r2SCAN meta-GGA gives Si2ON2 (space group I4/m) (no spin) a density of 2.57 g/cm³ and a cohesive energy of 6.13 eV/atom. In experiments on Si2ON2 (sinoite, Cmc21), the density is 2.84 g/cm³ (calculated density).
r2SCAN meta-GGA predicts that Sr2ZnTeO6 (space group I4/m) has a density of 6.14 g/cm³, an energy above competing phases of 6 meV/atom and a cohesive energy of 4.67 eV/atom.
PET-OMAD-S (machine-learned potential) predicts that Ba2CuO2Cl (space group R-3m) has a shear modulus (Hill average) of 13.50 GPa, a Young's modulus (Hill average) of 36.72 GPa, an elastic constant C11 of 69.27 GPa, an elastic constant C12 of 38.79 GPa, an elastic constant C13 of 30.64 GPa and an elastic constant C33 of 58.61 GPa.
r2SCAN meta-GGA gives Li2Ti3Ag4Cd (space group P4/mmm) a density of 6.95 g/cm³, an energy above competing phases of 54 meV/atom, a cohesive energy of 3.04 eV/atom and a states at Fermi level of 0.54 per eV per atom.
r2SCAN meta-GGA gives LuPO4 (space group Cmcm) a volume of 12 Å³/atom. As measured, LuPO4 (I41/amd) has a volume of 11.45 Å³/atom (diffraction).
r2SCAN meta-GGA gives SrPd2As2 (space group Fmmm) a density of states within about 0.4 eV of the Fermi level of 0.399 states/eV per atom.
RPBE+D3 predicts that LiSbCl2I2 (space group P3m1) (at 3 GPa) has a computed band gap of 1.6 eV.
r2SCAN meta-GGA gives hexagonal BaVSe3 a net magnetic moment of 0.2 μB/atom.
r2SCAN meta-GGA predicts that NaRh2Si2 (space group I4/mmm) has a volume of 16 Å³/atom.
GGA-PBE predicts that V3O5F (space group Pmn21) has a net magnetic moment of 0.4 μB/atom.
r2SCAN+rVV10 predicts that Ca3AuN (space group Pm-3m) has a net magnetic moment of 0.0 μB/atom.
r2SCAN+rVV10 gives Rb2AgAsS4 (space group P-1) a computed band gap of 1.9 eV.
GGA-PBEsol predicts that ordered InSb0.25P0.75 (space group P-43m) has a longitudinal speed of sound in a polycrystal of 4.312 km/s, a transverse speed of sound in a polycrystal of 2.311 km/s and an elastic Debye temperature of 254.4 K.
PBE0@PBE gives alpha-quartz SiO2 a computed band gap of 8.4 eV. In the lab, it shows a band gap of 9.0 eV (quartz, approximate).
r2SCAN+rVV10 gives NaCrCl3 (space group P21/c) a computed least direct gap of 0.27 eV.
optB88-vdW gives AlB2 (space group P6/mmm) a volume of 9 Å³/atom.
GGA-PBEsol predicts that Li12Zn3Al3Sn2 (space group Imm2) (wavelength: 800, thickness: 10) has a least plasma energy over polarisations of 3.34 eV, a ratio of the second-greatest to the greatest of the three principal plasma energies of 0.99, a width of the clear window above the lowest plasmon of 0.00 eV, a reflectance at 800 nm of 79 %, a plasmonic quality −ε1/ε2 at 800 nm of 2.22 and a lightness L* of 67.
PET-OMAD, anharmonic (SCPH) (on a structure that the potential relaxed and DFT didn't) gives BaO (space group Fm-3m) (temperature: 1200) a lowest static frequency in the superlattice at 1200 K by SCPH in a learned potential of 31 cm⁻¹, a static frequency of the softest mode that doubles the cell at 1200 K by SCPH in a learned potential of 51 cm⁻¹, a static frequency of the lowest optical mode at Γ at 1200 K by SCPH in a learned potential of 105 cm⁻¹, a static frequency of the lowest optical mode at Γ, if it's polar, at 1200 K by SCPH in a learned potential of 105 cm⁻¹, an anharmonicity σ at 1200 K by SCPH in a learned potential of 0.59 and a volume at 1200 K by SCPH in a learned potential of 22.01 Å³ per atom.
GGA-PBE predicts that the Cl-Si(O)-Si-SH surface dimer has a strain and crowding energy of 0.94 eV per dimer and an ionisation energy of 5.30 eV.
PBE+D3(BJ) predicts that a sheet of BiSb3Te6 (space group Pm) (1 layer) has a cleavage energy of 0.5 J/m2.
PBE+U predicts that MnPa2O6 (space group C2/c) has a computed band gap of 2.4 eV.
HSEsol predicts that TiSi2C3 (space group I-4m2) (+3% biaxial strain in the (001) plane) has a computed band gap of 1.7 eV.
r2SCAN meta-GGA predicts that FeRh8 (space group P-3m1) has a volume that the moments add of 1.88 % and a magnetic deformation of 0.37 %.
TASK gives B3 BeTe (+1% uniaxial strain along [111]) a hole mass (harmonic mean over directions) of 0.287 m_e.
GGA-PBE gives wurtzite InN (space group P63mc) (+3% biaxial strain in the (0001) plane) an energy relative to the unstrained cell of 19.56 meV/atom and a mean in-plane stress, positive in tension of 6.504 GPa.
r2SCAN meta-GGA gives Zr4P3Te (space group P63/mmc) a net magnetic moment of 0.0 μB/atom.
GGA-PBEsol gives ordered Ga0.5In0.5P (space group P3m1) an elastic constant C33 of 159.2 GPa, an elastic constant C44 of 32.52 GPa, a Poisson's ratio (Hill average) of 0.271, a Vickers hardness (empirical estimate) of 5.945 GPa, a longitudinal speed of sound in a polycrystal of 5.274 km/s and a transverse speed of sound in a polycrystal of 2.954 km/s.
r2SCAN meta-GGA gives Ba4Gd2Co2O11 (space group Cm) a formation energy of -2.6 eV/atom.
r2SCAN meta-GGA predicts that LiCaN (space group Pnma) has a density of 2.39 g/cm³, an energy above competing phases of -37 meV/atom and a cohesive energy of 3.59 eV/atom.
SevenNet-0+D3(BJ) (machine-learned potential) gives GaAl3N4 (space group I-42m) (-1.5% biaxial strain in the (100) plane) an energy relative to the unstrained cell of 3.618 meV/atom and a mean in-plane stress, positive in tension of -3.691 GPa.
r2SCAN meta-GGA gives Rb2LiAgCl4 (space group I-42d) a net magnetic moment of 0.0 μB/atom.
r2SCAN+U gives Rb3CrF7 (space group P4/mbm) a density of 3.87 g/cm³ and an energy above competing phases of 2 meV/atom.